First-principles data

[r²SCAN] Pt3GeBi2 in Cmcm: energy above hull = 44 meV/atom, cohesive energy = 4.56 eV/atom, states at Fermi level = 0.37 per eV per atom, unenhanced Sommerfeld coefficient = 5.22 mJ/(mol K²), density = 14.32 g/cm³, formation energy with spin-orbit coupling = -0.213 eV/atom
[r²SCAN] Sr3Ir2C in C2/c, monoclinic: energy above hull = 26 meV/atom, cohesive energy = 4.81 eV/atom, states at Fermi level = 0.49 per eV per atom, unenhanced Sommerfeld coefficient = 6.90 mJ/(mol K²), density = 7.44 g/cm³, formation energy with spin-orbit coupling = -0.267 eV/atom
[PBEsol+DMFT] MoP in P-6m2, -2% biaxial strain in the (11-20) plane: electronic heat capacity coefficient γ = 2.040 mJ/(mol K²) [experiment: MoP (P-6m2): Sommerfeld coefficient 2.38 mJ/(mol K²) (from the heat capacity, on a single crystal)]
[r²SCAN] Ir7Sn4B3 in P6_3/m, hexagonal: energy above hull = 0.0 meV/atom, cohesive energy = 6.12 eV/atom, states at Fermi level = 0.39 per eV per atom, unenhanced Sommerfeld coefficient = 12.9 mJ/(mol K²), density = 14.53 g/cm³, formation energy with spin-orbit coupling = -0.278 eV/atom